DFT results

tetragonal AgGa₂AsSe₂ in I4̄m2 by hybrid DFT (HSE06) => high-frequency relative permittivity 8.10, index of refraction (n) 2.85, birefringence 0.036, reflectivity below the band gap 0.230, electronic polarizability αe 24.0 Å³ per formula unit
BeTe in F-43m by revPBE => high-frequency relative permittivity 7.33 [experimental value: electronic permittivity 6.9]
cubic CaY₂O₄ in Fd3̄m by DFT (r2SCAN) => high-frequency relative permittivity 3.47, ionic dielectric constant 9.11, index of refraction (n) 1.86, birefringence 0.000, reflectivity below the band gap 0.091, electronic polarizability αe 11.9 Å³ per formula unit
orthorhombic MgV₄O₁₀ in Amm2 by r2SCAN+U and HSE06 => high-frequency relative permittivity 3.61, ionic dielectric constant 7.08, index of refraction (n) 1.90, birefringence 0.270, reflectivity below the band gap 0.097, electronic polarizability αe 22.5 Å³ per formula unit